Crystal  Space group  System  Functional  Theoretical electronic band gap [eV]  experimental value
Zr2Rh5As  Pbam  -  HSE06  0.00  -
Rb2GeTeSe2  C2/m  -  HSE06  1.92  -
RbPb2Br5  I4/mcm  at the r2SCAN+rVV10 geometry  G0W0@r²SCAN  4.73  optical gap = 3.42 eV (polarized optical absorption edge)
Cs2Cu6P5  I4/mmm  -  r²SCAN  0.00  -
Sr3Rh2Zn4  C2/m  -  r²SCAN  0.00  -
Y3GaSe6  Cmc21  -  HSE06  2.39  -
Mg10(CN2)9BrCl  P-3m1  -  HSE06  3.33  -
NbCrPd6  P4/mmm  -  r²SCAN  0.00  -